Simulation summary

Crystal; Symmetry; System; Method; Remark; Result; experiment
Ta6V7; R-3m; -; DFT-r2SCAN; -; "CIE 1976 lightness 82; colour parameter a* 0.00; CIELAB b* 0.00; CIELAB chroma C* 0.00"; -
GdAgTe2; P-421m; -; r2SCAN+rVV10; -; "Pugh ratio (K/G) 2.03; longitudinal acoustic velocity 3.21 km/s; S-wave velocity V_S 1.75 km/s; mean acoustic wave velocity 1.95 km/s; Debye temperature θ_D 187 K; minimum lattice thermal conductivity 0.39 W/(m K)"; -
AgZnInSe3; Cm; Sm-for-Ag substitution, at the defect's most favorable μ limit; r2SCAN+rVV10 with HSE06 band edges; further charges may be stable; E_form (E_F at midgap) 2.13 eV; -
Li7Al; P-1; -; DFT-HSE06; doubtful: it includes the strain energy of another functional's geometry; formation enthalpy -0.06 eV per atom; -
LaSnS3; Pnma; -; DFT-r2SCAN; -; "La 5d partial density of states at the Fermi level per eV per La atom 0.15; La 4f partial density of states at the Fermi level per eV per La atom 0.089; Sn 5s partial density of states at the Fermi level per eV per Sn atom 0.43; Sn 5p partial density of states at the Fermi level per eV per Sn atom 0.048; S 3p partial density of states at the Fermi level per eV per S atom 0.24"; -
C(100) (Fd-3m) covered by YB12(110) (Fm-3m), coincidence cell 3; -; -; r2SCAN+rVV10; this method failed a lab check: work of separation; interface separation energy 5.34 J/m2; -
HfAuAg; P4/nmm; Ni-for-Au substitution, 1/8 substitution; PET-OMat-S (machine-learned potential); -; substitution energy 0.58 eV; -
Sc2PtAg; Fm-3m; -; DFT-r2SCAN; -; "Sc 3d partial density of states at the Fermi level per eV per Sc atom 0.71; Pt 5d partial density of states at the Fermi level per eV per Pt atom 0.20; Ag 4d partial density of states at the Fermi level per eV per Ag atom 0.077"; -
Zr2NiSbP; P63/mmc; (0001)-plane biaxial strain: +3.6%; DFT-r2SCAN; -; strain along the (0001) plane normal -4.558 %; -
V3Sn; Cmcm; -; DFT-r2SCAN; -; "average QTAIM charge of V 0.36 e; average QTAIM charge of Sn -1.09 e"; -
BiCuTe2; Pnma; -; r2SCAN+rVV10 shifted to the HSE06 gap; -; "computed onset–gap separation (E_onset − E_gap) 0.49 eV; lowest photon energy with direct absorption coefficient α_dir ≥ 10 μm⁻¹ 1.49 eV; direct contribution to the absorption coefficient at 589 nm 47 per μm; limiting efficiency of a 0.5-micrometre-thick solar cell based on the direct absorption spectrum 16.0 %"; -
Ta2BeNb3; R-3m; -; PET-OMat-S (machine-learned potential); -; "shear modulus (VRH average) 42.89 GPa; Young's modulus (Voigt–Reuss–Hill average) 118.3 GPa; elastic tensor component C11 218.7 GPa; elastic tensor component C12 137.2 GPa; elastic tensor component C13 133.3 GPa; elastic tensor component C33 220.2 GPa"; -
Sr2AgSi; R3m; -; r2SCAN+rVV10; -; net spin moment 0.17 Bohr magnetons per atom; -
a-La2Hf2O7; -; Y-for-La substitution; DFT-HSE06; "this method failed its lab check; a learned potential made the glass; the carrier often lies away from the defect"; "standard deviation of the (+1/0) trap level above E_V among sites 0.14 eV; standard deviation of the (0/-1) trap level above E_V among sites 0.24 eV"; -
Ba2ZrFeO6; Fm-3m; -; BEEF-vdW; -; lowest Γ-point phonon frequency excluding acoustic modes (imaginary reported as negative) 118.6 cm^-1; -
TaVMn2Ir2Al2; P-4m2; -; DFT-r2SCAN; -; net spin moment 0.00 Bohr magnetons per atom; -
VMo4Al; C2/m; -; DFT-r2SCAN; -; "optical absorption per unit volume of a small spherical particle in water between 400 and 700 nm 9.0 μm²/μm³; optical absorption per unit volume of a small spherical particle in water between 700 and 1350 nm 3.3 μm²/μm³"; -
KLi2CeI6; R3; -; r2SCAN+U; -; V/N 39.4 Å³/atom; -
Zr4Al3C6; P63/mmc; -; DFT-r2SCAN; -; "imaginary part of the interband dielectric function at 0.5 eV 0.00; imaginary part of the interband dielectric function at 0.75 eV 0.15; imaginary part of the interband dielectric function at 1 eV 15; imaginary part of the interband dielectric function at 1.25 eV 18; imaginary part of the interband dielectric function at 1.5 eV 10; imaginary part of the interband dielectric function at 2 eV 6.5"; -
V2ReSi; Ama2; -; DFT-r2SCAN; -; "V 3d partial density of states at the Fermi level per eV per V atom 0.71; Re 5d partial density of states at the Fermi level per eV per Re atom 0.39; Si 3p partial density of states at the Fermi level per eV per Si atom 0.086"; -
Mg3P2O8(011) (P21/c) on ZrO2(100) (P42/nmc); -; -; r2SCAN+rVV10 with HSE06 band edges; -; "valence band discontinuity ΔE_v (positive if higher in Mg3P2O8) -0.322 eV; conduction band discontinuity ΔE_c (positive if higher in Mg3P2O8) 1.23 eV"; -
CaMgSi; Pnma; -; GW (G0W0 from HSE06); -; "computed direct band gap 0.59 eV; quasi-particle pole strength at the valence band top 0.75; Z_CBM 0.76"; band gap = 0.26 eV (photoemission)
ErNiC2; Amm2; -; DFT-r2SCAN; -; "unscreened plasma frequency 3.30 eV; Fermi velocity v_F (rms) 4.49 ×10⁵ m/s; ρ_0 × λ 21.1 ×10⁻¹⁶ Ω m²; lowest plasma frequency ω_p 1.89 eV; maximum plasma frequency 4.76 eV; resistivity scaling figure of merit ρλ for the best axis 10.0 ×10⁻¹⁶ Ω m²"; -
Ca4NBr5; C2/m; -; r2SCAN+rVV10; -; "electron effective mass along the b axis 0.77 m_e; electron mass 13° off the a-axis 0.95 m_e; m_e* at 13° from the ab-plane normal 1.1 m_e"; -
Co2AgZn3; Cmmm; -; DFT-r2SCAN; -; formation enthalpy 0.04 eV per atom; -
A15 Nb3Pt; Pm-3n; -; DFT-r2SCAN; -; "C11 397 GPa; C12 126 GPa; C44 65.2 GPa"; -
Sc2ZnGeN4; I-4; +2.4% biaxial strain in the (110) plane, other dimensions held; DFT-r2SCAN; -; "lowest Γ-point phonon frequency excluding acoustic modes (imaginary reported as negative) 166.8 cm^-1; average ε_∞ 6.135; long-wavelength refractive index n_∞ averaged over polarisation directions 2.477"; -
C4H12N12Na2O6; C2/m; -; r2SCAN+rVV10; -; "E_hull 233 meV per atom; cohesive energy per atom 4.25 eV per atom; ρ_calc 1.83 g/cm^3"; -
a-GeSbS (atomic ratio Ge:Sb:S = 14:37:49); -; -; r2SCAN+rVV10; "a learned potential made the glass; this method failed its lab check; its conductivities tend to be low"; "Allen-Feldman thermal conductivity at 100 K 0.147 W/(m K); Allen-Feldman thermal conductivity at 150 K 0.160 W/(m K); Allen-Feldman thermal conductivity at 200 K 0.167 W/(m K); Allen-Feldman thermal conductivity at 250 K 0.170 W/(m K); Allen-Feldman thermal conductivity at 400 K 0.175 W/(m K); Allen-Feldman thermal conductivity at 500 K 0.176 W/(m K)"; -
ordered CsI0.8Cl0.2; Immm; -; r2SCAN shifted to the HSE06 gap + spin-orbit coupling; -; "lowest photon energy with direct absorption coefficient α_dir ≥ 1 μm⁻¹ 4.74 eV; computed onset–gap separation (E_onset − E_gap) 0.07 eV; lowest photon energy with direct absorption coefficient α_dir ≥ 10 μm⁻¹ 5.31 eV; direct contribution to the absorption coefficient at 589 nm 0.00 per μm; limiting efficiency of a 0.5-micrometre-thick solar cell based on the direct absorption spectrum 0.0 %"; -
C2H3MnN9O; P21/c; -; r2SCAN+rVV10; -; conduction-band effective mass 8.00 m_e; -
Zr5GaSn3; P63/mcm; -; DFT-r2SCAN; -; incompressibility 115 GPa; -